r2SCAN meta-GGA gives Na2VTeO6 in P21/c a volume of 11 Å³/atom.
PBE+D3(BJ) gives trigonal In$_4$PbTe$_7$ in P$\bar{3}$m1 a volume of 31 Å³/atom.
r2SCAN meta-GGA predicts that FeNbN2 in P63/mmc has a volume of 10 Å³/atom.
TPSS predicts that cubic PbAg$_3$ in Pm$\bar{3}$m has a volume of 20 Å³/atom.
r2SCAN+rVV10 gives MgIrAs in Pnma a volume of 16 Å³/atom.
PET-OMAD-S (machine-learned potential) predicts that SnSiO4 in I41/amd has a volume of 11 Å³/atom.
DFT (PBE) gives zinc(II) selenide ((111) biaxial strain, ε = -1%) a volume of 23 Å³/atom. When unstrained ZnSe (F-43m) is measured, the volume is 22.76 Å³/atom (diffraction).
r2SCAN meta-GGA predicts that PbH2 in P42/mnm has a volume of 16 Å³/atom.
PET-MAD-S 1.6 (machine-learned potential) gives Al in Fm-3m (+0.5% uniaxial strain along [110]) a volume of 16 Å³/atom. As measured, unstrained Al (Fm-3m) has a volume of 16.60 Å³/atom (diffraction).
r2SCAN+rVV10 predicts that hexagonal TaPbS$_2$ in P6$_3$/mmc has a volume of 22 Å³/atom.
DFT (PBEsol) predicts that orthorhombic AuNiSr$_4$ in Pmc2$_1$ has a volume of 35 Å³/atom.
r2SCAN meta-GGA gives cubic Mo$_2$Tl$_6$O$_9$ in Fm$\bar{3}$m (nonmagnetic calculation) a volume of 22 Å³/atom.
r2SCAN+rVV10 predicts that CuGaO2 in Pna21 has a volume of 12 Å³/atom. As measured, it has a volume of 11.90 Å³/atom (293 K, diffraction).
r2SCAN meta-GGA predicts that BeTiN2 in P-3m1 has a volume of 9 Å³/atom.
r2SCAN+rVV10 gives Cs2ZnBrF3 in P4mm a volume of 23 Å³/atom.
r2SCAN meta-GGA predicts that tetragonal Be$_2$KPS in I4mm has a volume of 18 Å³/atom.